According to r²SCAN, CsPO2F2 in #62 has a Cs a-axis RMS displacement at 298 K of 0.174 Å, a root-mean-square displacement of cesium atoms along b at 298 K of 0.166 Å, a u_rms of Cs along c at 298 K of 0.177 Å, a P a-axis RMS displacement at 298 K of 0.171 Å, a root-mean-square displacement of phosphorus atoms along b at 298 K of 0.166 Å and a u_rms of P along c at 298 K of 0.169 Å.
At the r2SCAN+U level, Na3CoC2O6Cl in #203 (calculated at 300 K) shows an upper cut-off frequency enclosing 50% of the integrated spectral thermal conductivity κ(ω) of 48 1/cm and an upper cut-off frequency enclosing 90% of the integrated spectral thermal conductivity κ(ω) of 136 1/cm.
According to r²SCAN, Ga5NbTi6 in #71 has a magnetic polarization J of 0.094 T and a Fermi-level spin polarization of 33 %.
According to PET-OMat-S (machine-learned potential), Hf2LiN3 in #164 has an atomic volume of 11.6 A^3/atom.
At the r2SCAN+rVV10 level, P63/mmc Al5C3N(0001) on Fm-3m CaF2(111) shows a work of separation of 0.456 J m-2, a shortest interatomic distance across the interface of 1.88 Å and a dipole potential step across the interface of 1.10 eV.
According to r²SCAN, InBiTl2S4 in #12 has a B0 of 47 GPa.
At the r2SCAN0 level, orthorhombic ZnSb shows an isotropic modulus of rigidity of 38.5 GPa, a polycrystalline Young's modulus E of 94.7 GPa, an effective isotropic Poisson ratio of 0.231, a stiffness matrix element C11 of 109 GPa, a stiffness matrix element C12 of 34.3 GPa and a stiffness matrix element C13 of 33.4 GPa. Experimentally, it has a shear modulus of 32.2 GPa (at 300 K, from ultrasonic elastic constants), a Young's modulus of 80.6 GPa (single crystal, 300 K, Hill average of ultrasonic elastic constants) and a Poisson's ratio of 0.253 (single crystal, 300 K, Hill average of ultrasonic elastic constants).
At the HSE06 level, MnF3 in #55 shows a max. abs. magnetic moment per Mn atom (within atomic spheres) of 3.30 μ_B. When MnF3 (monoclinic, C2/c) is measured, the ordered moment is 4 μB (for Mn, 4.2 K).
According to r²SCAN, RuCo3Sr2Ge4 in #115 has an average Sr Bader charge of 1.39 e, an average Co Bader charge of -0.13 e, an average Ru Bader charge of -0.57 e and an average Ge Bader charge of -0.45 e.
According to r²SCAN, PtIr3B3 in #148 has a ħω_p of 3.41 eV, a Fermi velocity vF (rms) of 4.52 ×10⁵ m/s, an interconnect figure of merit ρλ of 20.5 ×10⁻¹⁶ Ω m², a lowest free-carrier plasma energy of 2.31 eV, a largest principal plasma frequency of 3.85 eV and a ρ0λ along the best axis of 16.3 ×10⁻¹⁶ Ω m².
At the HSE06 level, Cu4MnSi2S7 in C2 shows a computed bandgap energy of 2.70 eV.
At the BEEF-vdW level, Bi4In2CaBa in #74 (remark: doubtful: it includes the strain energy of another functional's geometry) shows a formation energy of -0.37 eV/atom.
At the r²SCAN level, La2H2TeSe in P-3m1 shows an atomic volume of 21.4 A^3/atom.
At the r²SCAN level, InAg4Sr5 in #123 shows a R(450 nm) of 50 %, a R(550 nm) of 44 %, a R(633 nm) of 44 % and a R(650 nm) of 44 %.
At the r2SCAN+rVV10 level, Hf3Ni2Si3Ge in Cm shows a D(E) averaged from about 0.2 eV below to about 0.2 eV above EF of 0.312 states/eV per atom.
According to PET-OMat-S (machine-learned potential), a neutral Cl vacancy in Mn2SCl2 in C2/m (30-atom cell, from the pure elements) (remark: doubtful: it includes the strain energy of another functional's geometry) has a formation enthalpy of 2.92 eV.
At the r²SCAN level, HgCuInSiS4 in #82 (lattice parameters set to AgCuHgSiS4 values) shows a lowest ω_opt(Γ) (< 0 if imaginary) of -53.51 1/cm.
At the r²SCAN level, Ba3SeO6 in #148 shows a vibrational free energy at 50 K of 54 meV/atom, a vibrational free energy at 100 K of 51 meV/atom, a vibrational free energy at 200 K of 36 meV/atom, a vibrational free energy at 298 K of 12 meV/atom, a vibrational free energy at 600 K of -97 meV/atom and a vibrational free energy at 1000 K of -300 meV/atom.
At the PBEsol level, Ni2Ir2Ru3 in #166 ((10-10) biaxial strain, ε = +2%) shows a D(E) averaged from about 0.2 eV below to about 0.2 eV above EF of 1.328 states/eV per atom, an E_strain of 19.29 meV/atom and a mean in-plane normal stress in the tension-positive convention of 11.42 GPa.
According to r²SCAN, Lu2C3N6 in #167 (uniaxially strained by +1.6% along [1-100], zero transverse strain) has a lowest ω_opt(Γ) (< 0 if imaginary) of 54.52 1/cm, an average high-frequency dielectric constant of 3.598 and a static refractive index n(0) averaged over directions of 1.897.
According to r²SCAN, LaRhGa2Al4 in P4/mmm has a main component Vzz of the EFG tensor at Ga of -0.54 ×10²¹ V/m², a (Vxx − Vyy)/Vzz at the Ga site of 0.00, a Ga quadrupolar coupling magnitude of 2.24 MHz, a highest nuclear quadrupole resonance frequency of gallium of 1.12 MHz, a main component Vzz of the EFG tensor at Al of 2.34 ×10²¹ V/m² and a (Vxx − Vyy)/Vzz at the Al site of 0.28.
At the rVV10 level, Hf3Se2 in #139 shows a D(E) averaged from about 0.4 eV below to about 0.4 eV above EF of 0.414 states/eV per atom and a highest phonon frequency at q = 0 for the cell used in the calculation of 204.1 1/cm.
According to r²SCAN, Fe2YbGe2 in #139 has a R(450 nm) of 37 %, a R(550 nm) of 48 %, a R(633 nm) of 49 % and a R(650 nm) of 48 %.
At the r2SCAN+rVV10 shifted to the HSE06 gap level, C9H11O3N in #1 shows an optical absorption edge at 1 μm⁻¹ (direct transitions only) of 4.66 eV, a computed energy difference ΔE (absorption onset minus band gap) of 0.02 eV, an optical absorption edge at 10 μm⁻¹ (direct transitions only) of 4.73 eV, a 589 nm absorption coefficient due to k-conserving transitions of 0.00 per μm and a theoretical maximum power conversion efficiency of a 0.5 μm thick solar cell from direct absorption of 0.0 %.
At the LDA level, AlGaNAs in #17 ((010) biaxial strain, ε = +2%) shows a computed bandgap energy of 0.00 eV.
According to r2SCAN + SOC, Hg2CdTe2Se in Cmc21 (remark: The undoped crystal's own electrons and holes change the coefficient by 10 μV/K or more up to 10¹⁹ per cm³ at 300 K, up to 10²⁰ at 600 K and up to 10²⁰ at 900 K, and the second set's often at heavier doping and lower temperature too. Those values, of which some even have their sign reversed, hang on the gap, and on giving electrons and holes the same relaxation time. r2SCAN can close a real gap. HSE06 gives these bands a gap of 0.25 eV) has a c-axis electrical conductivity per relaxation time σ/τ of the undoped material at 300 K of 0.36 ×10¹⁸ per Ω m s, a c-axis electrical conductivity per relaxation time σ/τ of the undoped material at 600 K of 1.1 ×10¹⁸ per Ω m s and a c-axis electrical conductivity per relaxation time σ/τ of the undoped material at 900 K of 2.2 ×10¹⁸ per Ω m s.
According to r2SCAN+D3(BJ), Al5In2P3As4 in #160 has a hole conductivity effective mass (directional harmonic mean) of 0.289 m₀.
At the r2SCAN+rVV10 level, Bi2InY in #11 shows a net magnetic moment μ of 0.00 μ_B/atom.
At the r2SCAN+rVV10 level, C16H13BrFN3O2S in P-1 shows a formation energy of -0.11 eV/atom.
At the r²SCAN level, the (131) surface of BaTi2O5 in Cmcm shows a γ_surf of 0.47 J m-2.
According to r²SCAN, PdZnF6 in #148 has a pressure derivative of the band gap of 41.9 meV/GPa, a computed ∂Eg/∂(ln V) of -1.60 eV, a computed V(∂Eg^dir/∂V) of -1.60 eV and a B of 38.3 GPa.
At the r²SCAN level, ZnTa in #123 shows an ε2 at 0.5 eV excluding the intraband (Drude) term of 50, an ε2 at 0.75 eV excluding the intraband (Drude) term of 40, an ε2 at 1 eV excluding the intraband (Drude) term of 32, an ε2 at 1.25 eV excluding the intraband (Drude) term of 28, an ε2 at 1.5 eV excluding the intraband (Drude) term of 25 and an ε2 at 2 eV excluding the intraband (Drude) term of 21.